Measured properties

formula	cell volume (measured)
ZnSiPbO4 (Pna21, 56 atoms per cell, diffraction)	791 Å³, or 14.13 Å³ per atom
Y2Be2SiO7 (P-421m, 24 atoms per cell, diffraction)	252.1 Å³, or 10.50 Å³ per atom